First-principles data

formula & space group & case & method & remark & result & observed \\
\hline
protactinium nitride (111) [Fm$\bar{3}$m]/copper zinc silicon sulfide (010) [Pmn2$_{1}$] & - & - & r²SCAN+rVV10 & - & shortest distance across 2.69 Å; interface dipole -0.933 eV & - \\
Cu$_{2}$SnSeS$_{2}$ & Cc & - & r2SCAN & - & bulk modulus 70 GPa & - \\
CsK3Se2 & P-4m2 & - & PBEsol & without LO-TO splitting & top optical phonon 134 cm⁻¹ & - \\
LaPdZnGe$_{2}$ & I$\bar{4}$m2 & (110) in-plane biaxial strain of +1% & PBEsol & - & lowest optical phonon at the zone centre (negative if imaginary) 38.24 cm⁻¹ & - \\
CuBe$_{2}$GaS$_{4}$ & I$\bar{4}$2m & temp. 300 K & r2SCAN & - & lattice thermal conductivity within one 100 nm grain (a) 9.8 W/(m K); lattice thermal conductivity within one 100 nm grain (b) 9.8 W/(m K); lattice thermal conductivity within one 100 nm grain (c) 5.6 W/(m K) & - \\
NaMnAsO$_{4}$ & I$\bar{4}$ & ferromagnetic alignment & PBEsol & - & calculated band gap 1.07 eV & - \\
MgSn2O3 & Pmmn & neutral Mg interstitial, 24-atom cell & rVV10 & - & calculated widest gap near the Fermi level 0.422 eV; calculated gap between filled and empty levels 0.422 eV & - \\
Ni7Al & Fm-3m & - & r2SCAN & - & calculated band gap 0.00 eV & - \\
BaVAsO$_{6}$ & P312 & - & r2SCAN & - & distance to the next valence band 0.20 eV & - \\
ordered Zr$_{0.25}$Ti$_{0.75}$Pd$_{3}$ & P4/mmm & neutral titanium monovacancy (VTi) (site 1 of 2), simulation box of 32 atoms & PBEsol & - & density of states within about 0.4 eV of the Fermi level 0.446 states/eV per atom & - \\
antifluorite distrontium silicide & - & - & r2SCAN & - & density 3.04 g/cm³; energy above competing phases 6 meV/atom; cohesive energy 3.21 eV/atom & - \\
BiSbTe$_{3}$ & R3m & - & r²SCAN+rVV10 & - & shear modulus 19.1 GPa; Young's modulus 47.4 GPa; Poisson ratio 0.24; density 6.98 g/cm³; hydrostatic bulk modulus 27.7 GPa; universal anisotropy index 1.7 & - \\
Hf$_{5}$Ru$_{4}$Pd & P4/mmm & - & r2SCAN & - & interband ε2 (3 eV) 14; interband ε2 (5 eV) 13 & - \\
Y2Ni3IrSi4 & P-4m2 & - & r2SCAN & - & field gradient Vzz (Y) 2.24 ×10²¹ V/m²; field gradient's asymmetry (Y) 0.36 & - \\
Ba$_{3}$Ga$_{2}$Si$_{4}$ & C2/m & - & r2SCAN & - & elastic constant (C46) -2.4 GPa & - \\
D03 Fe$_{3}$Ge & - & uniaxial [111] strain of -2.4% & PBEsol+DMFT & - & largest lasting moment of a d shell in the paramagnet 2.397 μB; largest instantaneous moment of a d shell 2.642 μB & - \\
ScNiPt$_{2}$ & P4/mmm & - & r2SCAN & - & states at the Fermi level per eV per atom of its element (Sc 3d) 0.16; states at the Fermi level per eV per atom of its element (Ni 3d) 0.95; states at the Fermi level per eV per atom of its element (Pt 5d) 0.33 & - \\
antimony selenide (100) [Pnma]/silicon(100) [Fd$\bar{3}$m] & - & - & r²SCAN+rVV10 & - & shortest distance across 2.39 Å; interface dipole -0.06 eV & - \\
RaSnCl$_{6}$ & R$\bar{3}$ & - & r2SCAN & - & mean electronic relative permittivity 3.323; long-wavelength refractive index (mean over directions) 1.823; birefringence (extraordinary less ordinary index) 0.072 & - \\
NaLiB$_{2}$N$_{2}$H$_{10}$ & P$\bar{1}$ & carbon incorporated on the nitrogen sublattice (CN), Wyckoff 2i, x = 0.49, y = 0.22, z = 0.12, at equilibrium with the decomposition phases & r²SCAN with HSE06 band edges & - & formation energy with Fermi level at valence band top (charge 0) 2.59 eV; formation energy with Fermi level at valence band top (charge -1) 6.34 eV & - \\
MgZn$_{2}$O$_{3}$ & I4/mmm & under 3 GPa pressure & GW (G₀W₀@r²SCAN) & - & calculated smallest direct gap 4.803 eV & MgZn2O3 (alloy, P63mc): band gap 3.99 eV (film, optical transmission) \\
Au$_{4}$InBiSb$_{2}$ & I4/mmm & - & r2SCAN & - & elastic constant (C11) 171 GPa; elastic constant (C12) 38.6 GPa; elastic constant (C13) 42.7 GPa; elastic constant (C33) 169 GPa; elastic constant (C44) 7.2 GPa; elastic constant (C66) 7.6 GPa & - \\
Hf$_{2}$Cu/β-Ga$_{2}$O$_{3}$(100) & - & - & r²SCAN with HSE06 band edges & this method failed its lab check & electron barrier -0.06 eV; hole barrier 4.25 eV & - \\
NbRh$_{2}$Pt & P4/mmm & - & r2SCAN & - & mean interband ε2 from 800 to 2500 nm 35 & - \\
Ba2AuTe2F2 & P-4m2, No. 115 & at a temperature of 300 K & r²SCAN+rVV10 & - & frequency below which heat is carried (50%) 25 cm-1; frequency below which heat is carried (90%) 69 cm-1 & - \\
K$_{2}$LaYTe$_{4}$ & P2/m & - & r²SCAN+rVV10 & - & electron mass (at 4° from a) 0.51 m_e; electron mass (along b) 0.53 m_e; electron mass (at 4° from the normal to the ab plane) 0.81 m_e & - \\
NiCu3Ga & Cmcm & - & r2SCAN & - & interband ε2 (0.5 eV) 54; interband ε2 (0.75 eV) 35; interband ε2 (1 eV) 34; interband ε2 (1.25 eV) 31; interband ε2 (1.5 eV) 23; interband ε2 (2 eV) 17 & - \\
Tl$_{2}$Au$_{4}$Se$_{3}$ & Pmmn & - & r2SCAN & - & net moment 0.00 μB per atom & - \\
cubic Li3Bi & Fm-3m & - & r2SCAN & - & mean Bader basin volume (Li) 4.1 Å³; mean Bader basin volume (Bi) 62.9 Å³ & - \\
RbHfF5 & Cmce & F vacancy, site 16g at 0.14 0.21 0.29 & r²SCAN with HSE06 band edges & - & transition level above valence band (+1/0) 6.88 eV; transition level below conduction band (+1/0) 2.24 eV & - \\
Ca$_{2}$Hf$_{3}$S$_{8}$ & C2/m & - & r2SCAN & - & electron mass (at 9° from c) 0.63 m_e; electron mass (along b) 0.73 m_e; electron mass (at 9° from the normal to the bc plane) 1.2 m_e & - \\
YPt$_{3}$(110) [Pm$\bar{3}$m]/indium antimonide (110) [F$\bar{4}$3m] & - & - & r²SCAN+rVV10 & this method failed a lab check: work of separation & work of separation 2.71 J/m² & - \\